DFT results

1. La2ScPd4Sn3 (P-4m2, #115): r2SCAN unscreened Drude ħω_p 3.01 eV, lowest principal unscreened plasma frequency 1.96 eV, energy of the lowest plasmon mode 12.58 eV, LSPR quality factor −ε′/ε″ (λ = 633 nm) 0.12, solar energy absorption of an opaque layer 46 %, visible light transmittance of a 10 nm film 36 %
2. C8H12BrN3O3S (P21, #4): HSE06 theoretical E_gap 3.89 eV
3. Rb3Bi2NpSe6 (C2/m, #12): r2SCAN+rVV10 volume 31.8 A^3/atom
4. CdI2-type titanium ditelluride: r2SCAN+DMFT at 600 K with a fixed double counting, paramagnetic E_g (DMFT, paramagnetic) 0.0 eV, DMFT mass enhancement 1.15, maximum root-mean-square z component of the instantaneous local moment in DMFT 1.48 μB, largest dynamically screened local magnetic moment along a single axis in the paramagnetic phase (DMFT) 0.08 μB; vs experiment: band gap 0 eV (metallic, no gap)
5. Rh7Pt5 (C2/m), (100) surface: r2SCAN surface energy γ 2.05 J/m²
6. Hf3MoRu2 (P4/mmm, #123): r2SCAN bulk elastic modulus 194 GPa
7. CaZn2SO6 (R-3, #148): PBEsol lowest zone-center optical phonon frequency (negative if imaginary) 120.1 cm⁻¹, one-third of the trace of the high-frequency dielectric tensor 3.735, directionally averaged long-wavelength refractive index 1.933, birefringence Δn (n_e − n_o) -0.173
8. Sr4BiSbN (Cmcm): r2SCAN+rVV10 magnetic polarization J 0.011 T, spin polarization at E_F -18 %
9. CaNi2PaO6 (P21, #4): r2SCAN+U per-atom electron population of the occupied Ni(3d) states 8.1, occupied Ni 3d band center relative to the valence band maximum -3.29 eV, per-atom electron population of the occupied Pa(6d) states 1.6, occupied Pa 6d band center relative to the valence band maximum -3.74 eV, per-atom electron population of the occupied Pa(5f) states 1.5, occupied Pa 5f band center relative to the valence band maximum -2.18 eV
10. CdInAsS (R3m, #160): r2SCAN net magnetization 0.00 μB/atom
11. Ba2TiO3H (Immm, #71): PBEsol volume 14.8 A^3/atom
12. AgAlCl4 (silver tetrachloroaluminate) (Cmmm, #65): r2SCAN formation energy per atom -1.33 eV/atom